First-principles data

HSE06 hybrid DFT run on BaMgCoF6 (space group C2/c) finished: max. abs. magnetic moment per Co atom (within atomic spheres) = 2.65 Bohr magnetons
HSE06 hybrid DFT run on CrF5KORb2 (space group Fmm2, No. 42) finished: max. abs. magnetic moment per Cr atom (within atomic spheres) = 1.66 Bohr magnetons, max. abs. magnetic moment per O atom (within atomic spheres) = 0.17 Bohr magnetons
HSE06 hybrid DFT run on Li2O4Os (space group P-1, No. 2) finished: max. abs. magnetic moment per Os atom (within atomic spheres) = 0.76 Bohr magnetons, max. abs. magnetic moment per O atom (within atomic spheres) = 0.17 Bohr magnetons
HSE06 hybrid DFT run on Fe4H3O15P3 (space group C2/c, No. 15) finished: max. abs. magnetic moment per Fe atom (within atomic spheres) = 4.01 Bohr magnetons, max. abs. magnetic moment per O atom (within atomic spheres) = 0.10 Bohr magnetons
HSE06 hybrid DFT run on F9K3MnZn2 (space group P4/mmm, No. 123) finished: max. abs. magnetic moment per Mn atom (within atomic spheres) = 4.19 Bohr magnetons
HSE06 hybrid DFT run on SrCoPoO5 (space group C2/c) finished: max. abs. magnetic moment per Co atom (within atomic spheres) = 2.48 Bohr magnetons
HSE06 hybrid DFT run on Cl6CrCsY (space group C2, No. 5) finished: max. abs. magnetic moment per Cr atom (within atomic spheres) = 3.46 Bohr magnetons
HSE06 hybrid DFT run on Br2I4K2Nb (space group C2/m, No. 12) finished: max. abs. magnetic moment per Nb atom (within atomic spheres) = 0.69 Bohr magnetons
HSE06 hybrid DFT run on BaLaO6Ti2 (space group P4/mmm, No. 123) finished: max. abs. magnetic moment per Ti atom (within atomic spheres) = 0.27 Bohr magnetons
HSE06 hybrid DFT run on LiTlMoF6 (space group C2) finished: max. abs. magnetic moment per Mo atom (within atomic spheres) = 1.09 Bohr magnetons
HSE06 hybrid DFT run on Cr2Li3O5 (space group P-1, No. 2) finished: max. abs. magnetic moment per Cr atom (within atomic spheres) = 2.40 Bohr magnetons
HSE06 hybrid DFT run on ClHPaSe (space group R3m, No. 160) finished: max. abs. magnetic moment per Pa atom (within atomic spheres) = 0.76 Bohr magnetons
HSE06 hybrid DFT run on Cl2Cu2O (space group Fddd, No. 70) finished: max. abs. magnetic moment per Cu atom (within atomic spheres) = 0.68 Bohr magnetons, max. abs. magnetic moment per Cl atom (within atomic spheres) = 0.12 Bohr magnetons; vs experiment: ordered moment = 0.66 μB (single crystal, for Cu, single-crystal neutron diffraction)
HSE06 hybrid DFT run on MnO3Ti (space group C2/m, No. 12) finished: max. abs. magnetic moment per Mn atom (within atomic spheres) = 4.21 Bohr magnetons; vs experiment: MnO3Ti (R-3): ordered moment = 4.55 μB (powder, for Mn, 4.2 K, neutron diffraction)
HSE06 hybrid DFT run on Cl5MnSnTl (space group C2/c, No. 15) finished: max. abs. magnetic moment per Mn atom (within atomic spheres) = 4.35 Bohr magnetons
HSE06 hybrid DFT run on K4Nb3O12U (space group Im-3m, No. 229) finished: max. abs. magnetic moment per U atom (within atomic spheres) = 0.87 Bohr magnetons